Simulation summary

Calculations on CsSmGeSe4 [P212121] with r²SCAN+D4 (remark: 4f levels left out) yield a computed lowest direct bandgap of 2.12 eV. Measurements on it find a band gap of 2.2 eV.
Calculations on sodium neptunium niobium nitride (Na3Np2NbN6) [P-1] with HSE06 yield a computed lowest direct bandgap of 1.03 eV.
Calculations on AgICl [C2/m] with HSE06 yield a computed lowest direct bandgap of 0.50 eV, a computed SOC-corrected band gap of 0.14 eV and a computed minimum vertical band gap in the presence of SOC of 0.38 eV.
Calculations on reedmergnerite (NaSi3BO8) with revTPSS yield a computed lowest direct bandgap of 5.50 eV.
Calculations on lanthanum aluminum molybdenum oxide (La3Al2MoO9) [P-3m1] with HSE06 yield a computed lowest direct bandgap of 2.08 eV.
With HSE06, we obtain for ordered Hg0.5Cd0.5AsP [C2221] a computed lowest direct bandgap of 0.83 eV.
With HSE06, we obtain for C13H21Cl2FN2Pd [P-1] a computed lowest direct bandgap of 4.60 eV and a computed SOC-corrected band gap of 4.53 eV.
With GW (G₀W₀@r²SCAN), we obtain for BaCa2MgSi2O8 [P-3] a computed lowest direct bandgap of 8.22 eV, a quasi-particle pole strength at the valence band top of 0.79, a CBM quasiparticle weight Z of 0.86, a computed SOC-corrected band gap of 8.12 eV and a computed minimum vertical band gap in the presence of SOC of 8.21 eV.
Calculations on strontium lead tin sulfide (Sr3Pb3SnS8) [R-3m] with HSE06 yield a computed lowest direct bandgap of 1.81 eV, a computed SOC-corrected band gap of 1.34 eV and a computed minimum vertical band gap in the presence of SOC of 1.75 eV.
Calculations on cesium sodium iron fluoride (Cs2NaFeF6) [Fm-3m] with r²SCAN+U yield a computed lowest direct bandgap of 3.98 eV.
With HSE06, we obtain for niobium iron ruthenium arsenide (Nb2FeRuAs2) [Pm] a computed lowest direct bandgap of 1.05 eV and a computed SOC-corrected band gap of 1.05 eV.
Calculations on strontium gallium oxide (Sr3Ga2O6) [I4/mmm] with HSE06 yield a computed lowest direct bandgap of 3.57 eV and a computed SOC-corrected band gap of 2.85 eV.